According to LAK, C4HClN2S2 (P21/c) has a computed band-gap energy of 1.82 eV.
At the HSE06 level, MnNpRbS4 (P2_1/m, monoclinic) shows a computed minimum direct band gap of 0.52 eV.
At the r²SCAN with HSE06 band edges level, Mg at the Nd position in BaGaNdO4 (P2_12_12_1, orthorhombic) (in the growth environment that most promotes this defect) (remark: further charges may be stable) shows a defect formation energy at the valence band maximum (q = +2) of 1.38 eV, a defect formation energy at the valence band maximum (q = +1) of 2.18 eV, a defect formation energy at the valence band maximum (q = 0) of 2.92 eV and a defect formation energy at the valence band maximum (q = -1) of 4.03 eV.
At the r²SCAN+U level, As2MnO6 (P-31m, trigonal) (temperature: 600 K) shows a 50% thermal conductivity accumulation frequency of 107 cm^-1 and a 90% thermal conductivity accumulation frequency of 396 cm^-1.
According to r²SCAN shifted to the HSE06 gap, Li2PmNpO6 (R-3) has a long-wavelength refractive index of 2.07, an optical permittivity ε_opt of 4.27, a real refractive index (589 nm) of 2.14, an optical anisotropy Δn in the long-wavelength limit of 0.010, a birefringence value (Δn) at λ = 589 nm of 0.019 and a ν_d of 18.
According to r2SCAN, Ca3Pt2 (R-3) has a Ca 3d partial density of states at the Fermi level per eV per Ca atom of 0.28 and a Pt 5d partial density of states at the Fermi level per eV per Pt atom of 0.10.
At the r2SCAN level, Au2In8Pt3 (Cmmm, orthorhombic) shows a Fermi-level density of states g(E_F) in the presence of SOC of 0.33 per eV per atom.
According to r2SCAN, MoS2-type rhenium dinitride (P6_3/mmc, hexagonal) has a cell volume per atom of 11.6 Å³/atom.
According to r²SCAN, with a whole hole, CCoLa (P4_2/mmc, tetragonal) (element: Co, hole: whole) has an absorption cross-section at the first Co K-edge peak with a full core hole of 0.0135 Mb.
At the r²SCAN+rVV10 level, Mo5Si3(110) deposited on W5Si3(110) shows a separation work of 5.61 J/m^2, a shortest interfacial contact distance of 2.51 Å and a work function of Mo5Si3 minus that of W5Si3 of 0.187 eV.
At the HSE06 level, C on O's site next to Sr on Zr's site in monoclinic ZrO2 (P21/c) shows a (2-/4-) CTL above the VBM of 3.88 eV and a (2-/4-) CTL below the CBM of 1.33 eV.
At the r²SCAN+rVV10 level, InN(10-10) deposited on GeS(100) shows a separation work of 1.21 J/m^2, a shortest interfacial contact distance of 1.92 Å and a dipole-induced potential shift at the interface of -0.21 eV.
At the HSE06 level, HfSiTe4 (Cmc2_1, orthorhombic) shows a computed minimum direct band gap of 0.90 eV, a computed E_g (with SOC) of 0.74 eV and a computed minimum vertical band gap in the presence of SOC of 0.80 eV.
According to r2SCAN, Co3IrSc6Sn2 (I4mm, tetragonal) (remark: doubtful: it relaxed to a cell whose proportions differ from the given one's by over 8%) has a cell volume per atom of 18.2 Å³/atom.
According to HSE06 + SOC, electrons in the conduction band of B2HfO5 (P2_1/c, monoclinic) has an absolute Seebeck coefficient S(T = 600 K) at doping level N = 1e+18 cm⁻³ of -709 μV/K, an absolute Seebeck coefficient S(T = 600 K) at doping level N = 1e+19 cm⁻³ of -511 μV/K, an absolute Seebeck coefficient S(T = 600 K) at doping level N = 1e+20 cm⁻³ of -316 μV/K and an absolute Seebeck coefficient S(T = 600 K) at doping level N = 1e+21 cm⁻³ of -143 μV/K.
Experimentally, CdS4Yb2 (Fd-3m) has a band gap of 2.4 eV (powder, 300 K, optical). According to r²SCAN+D3, spinel CdS4Yb2 has a computed band-gap energy of 0.00 eV.